Computed values

Sr<sub>4</sub>PdTi<sub>3</sub>O<sub>12</sub> (#2) by r2SCAN => energy above hull 0.0 meV/atom, cohesive energy 5.97 eV/atom, density 5.51 g/cm³
Sc<sub>2</sub>TeSe (#194) by rev-vdW-DF2 => density of states within about 0.2 eV of the Fermi level 0.424 states/eV per atom
La<sub>2</sub>BiS (#166) by r2SCAN+rVV10 => formation energy -1.82 eV per atom
CsCaUBr<sub>6</sub> (#163) by r2SCAN+U shifted to the HSE06 gap => refractive index at long wavelengths 1.68, electronic permittivity 2.81, refractive index at 589 nm 1.71, birefringence at long wavelengths 0.013, birefringence at 589 nm 0.016, Abbe number 23
NaSmSe<sub>2</sub> (#166), substitutional arsenic on the selenium site by HSE06 (remark: 4f levels left out) => transition level above valence band (0/-1) 0.94 eV, transition level below conduction band (0/-1) 1.60 eV
MoPt<sub>2</sub> (#139) by r2SCAN => permittivity at 633 nm (ε1) -13, permittivity at 633 nm (ε2) 28
SrAl<sub>3</sub>Si (#107) by r2SCAN => nearest neighbours (Al–Si) 2.56 Å, nearest neighbours (Sr–Si) 3.40 Å
Ag<sub>2</sub>SnCl<sub>6</sub> (#58) by HSE06 => volume 27.2 Å³ per atom
Ni<sub>4</sub>CuSb (#12) by r2SCAN => bulk modulus 187 GPa
BaCaGa2Si2 (P63/mmc) by r2SCAN => reflectance (450 nm) 38 %, reflectance (550 nm) 46 %, reflectance (633 nm) 42 %, reflectance (650 nm) 39 %
K2AlTlTe4 (I-42m) by PBEsol+D3(BJ) => volume 29.9 Å³ per atom
Ta<sub>4</sub>Nb<sub>4</sub>Ru (#139) by r2SCAN => reflectance (450 nm) 56 %, reflectance (550 nm) 61 %, reflectance (633 nm) 58 %, reflectance (650 nm) 58 %
Mn3GaN (P4/mmm) by PBEsol (remark: not the ground state; doubtful: the cells may be in different spin or electronic states, so their differences needn't come from the stated change) => volume 10.4 Å³ per atom; vs experiment: Mn3GaN (Pm-3m): volume = 11.85 Å³/atom (diffraction)
ZrNi2Sn (P63/mmc) by MACE-MPA-0 (machine-learned potential) => bulk modulus 162 GPa
La<sub>3</sub>P<sub>2</sub>Se (#71) by r2SCAN+rVV10 (remark: metallic, and in good metals electrons carry most of the heat) => bulk over shear modulus 1.69, longitudinal sound speed 5.02 km/s, transverse sound speed 2.88 km/s, mean sound speed 3.20 km/s, Debye temperature 315 K, minimum lattice thermal conductivity 0.65 W/(m K)
niobium(IV) telluride (NbTe<sub>2</sub>) (#187) by r2SCAN+rVV10 => sizes of spin moments (with spin-orbit coupling, Nb) 0.52 μB, net spin moment (with spin-orbit coupling) 0.36 μB per formula unit